Simulation summary

Task: estimate the r²SCAN with HSE06 band edges result for a Mg atom occupying an Y lattice site (MgY) in Y4BaSi5O17 (No. 11) (site 4f at 0.35 0.66 0.02).
Answer: zero-phonon line for electron capture in charge state 0 5.34 eV, Franck–Condon shift for electron capture at charge 0 1.27 eV, average vibrational quantum for electron capture by a centre of charge 0 79 meV, lower bound to the Huang-Rhys S factor for electron capture at a centre in charge state 0 16.0, classical barrier for electron capture by multiphonon emission at a center of charge 0 3.28 eV and peak photon energy emitted if electron capture by the 0 charge state is radiative 4.07 eV

Q: What does r2SCAN give for YCuO3 (Pbcm) (at 300 K)?
A: The phonon frequency below which 50% of the heat is carried is 69 cm^-1 and the phonon frequency below which 90% of the heat is carried is 177 cm^-1.

Q: What does r2SCAN give for InZnAu14 (No. 123)?
A: The volume per atom is 17.5 Å³/atom.

Task: estimate the r²SCAN+rVV10 result for P-6m2 MoP(10-10) on C2/m Sc2Si2O7(110).
Answer: minimum interfacial distance 1.81 Å and dipole-induced potential shift at the interface 0.80 eV

Task: estimate the r2SCAN result for Pd15Se2 (Pmmm).
Answer: calculated band gap 0.00 eV

Q: What does r2SCAN give for DyVO4 (dysprosium vanadate) (No. 141) (at 300 K)?
A: The lattice heat conductivity is 8.3 W/(m·K), the monoisotopic lattice thermal conductivity is 8.4 W/(m·K), the phonon thermal conductivity for a grain size of 100 nm is 5.6 W/(m·K), the lattice contribution to the thermal diffusivity is 3.6 mm²/s, the volumetric specific heat at constant volume is 2.32 MJ/(m³ K) and the heat-capacity-weighted anharmonic phonon linewidth as a percentage of frequency is 2.1.

Q: What does r2SCAN give for MgZr (P-3m1)?
A: The electric field gradient V_zz at Mg is -1.18 ×10²¹ V/m², the η_Q(Mg) is 0.00, the Mg NQCC (absolute value) is 5.70 MHz, the highest Mg NQR frequency is 1.71 MHz, the electric field gradient V_zz at Zr is 4.64 ×10²¹ V/m² and the η_Q(Zr) is 0.00.

Task: estimate the r2SCAN result for Fr3AmP2O8 (No. 164).
Answer: electron effective mass for density of states calculations 16 m_0, electron effective density of states (Nc) at 300 K 1.6e+21 cm⁻³, ΔE to next CB (same spin) 2.40 eV, hole effective mass 28 m_0, DOS effective mass m*_DOS (holes) 17 m_0 and effective density of states at the valence band edge at 300 K 1.8e+21 cm⁻³

Task: estimate the r2SCAN result for SnTi3Hf3 (No. 176).
Answer: total spin magnetization with SOC 0.20 μB per formula unit

Task: estimate the r2SCAN result for Co3InSn2 (P6/mmm).
Answer: In NQCC (absolute value) 700 MHz, highest In NQR frequency 117 MHz, electric field gradient V_zz at Sn -20.6 ×10²¹ V/m² and η_Q(Sn) 0.17

Task: estimate the r2SCAN result for Ag4MgBa2Ge3 (No. 115).
Answer: elastic stiffness constant C11 100 GPa, elastic stiffness constant C12 21.7 GPa, elastic stiffness constant C13 46.6 GPa, elastic stiffness constant C33 78.6 GPa, elastic stiffness constant C44 29.4 GPa and elastic stiffness constant C66 18.1 GPa

Q: What does r²SCAN+rVV10 give for AlCdGeAs3 (No. 81)?
A: The density is 5.01 g/cm3, the E_hull (compound itself excluded from the hull) is 10 meV per atom and the cohesive energy is 3.33 eV per atom.

Q: What does r2SCAN give for a (100) slab of Os2Np (No. 227) (terminated by 2 Os over Np)?
A: The E_vac − E_F is 4.45 eV.

Task: estimate the r2SCAN result for RhNi2Sr (No. 160).
Answer: unscreened Drude plasma energy 3.72 eV, minimum unscreened ħω_p over polarizations 2.05 eV, lowest plasmon frequency 7.25 eV, plasmonic quality factor −ε_1/ε_2 at 633 nm 0.33 and solar absorptance of an opaque sample 43 %

Q: What does r2SCAN give for NpPdSrO6 (No. 163)?
A: The formation energy per atom is -2.29 eV per atom.

Task: estimate the HISS result for a slab model of the (110) surface of Ni2PtFe3 (about 7 Å thick (on the ordered crystal's own axes), with Ru for the outermost Fe).
Answer: net magnetization 1.72 μ_B/atom

Task: estimate the LDA result for InAlAg2STe3 (No. 1).
Answer: calculated band gap 0.61 eV

Task: estimate the HSE06 + SOC result for AgYBaSe3 (No. 63).
Answer: intrinsic carrier conc. (T = 900 K) 2.6e+14 cm⁻³

Q: What does the Bethe-Salpeter equation (on r²SCAN's bands) give for NbDy2NaO6 (No. 14) (gap: G0W0)?
A: The lowest singlet exciton binding energy from the Bethe–Salpeter equation is 1.313 eV, the E(first bright exciton) − E(S_1) is 220 meV, the E(first non-dark singlet) − E(S_1) is 220 meV, the total oscillator strength per unit volume of the lowest-energy bright exciton is 0.21 per nm³, the oscillator strength of the first bright exciton along its strongest polarization direction is 0.6 per nm³ and the exciton singlet–triplet splitting is 288.5 meV.

Q: What does HSE06 give for CdZnSSe (R3m) (-4.5% uniaxial strain along [0001], other dimensions held)?
A: The calculated lowest direct bandgap is 1.856 eV.
In the lab, Cd0.5Zn0.5S0.5Se0.5 (wurtzite, P63mc) shows a band gap of 2.45 eV (film, 300 K, optical transmission).

Task: estimate the r²SCAN+rVV10 result for KRb2GeBr5 (No. 36).
Answer: formation energy per atom -1.51 eV per atom

Q: What does r2SCAN give for SnCo4Zr (No. 216)?
A: The formation energy per atom is -0.16 eV per atom.

Q: What does r²SCAN+rVV10 give for the Pd3Sn (110) [Pm-3m]/BAs (110) [F-43m] interface?
A: The minimum interfacial distance is 2.11 Å and the dipole-induced potential shift at the interface is -0.742 eV.

Task: estimate the r2SCAN result for Sc4AsTe3 (No. 65) (on the lattice of La4AsTe3).
Answer: electronic DOS in a window of about ±0.2 eV centered on the Fermi energy 0.847 states/eV per atom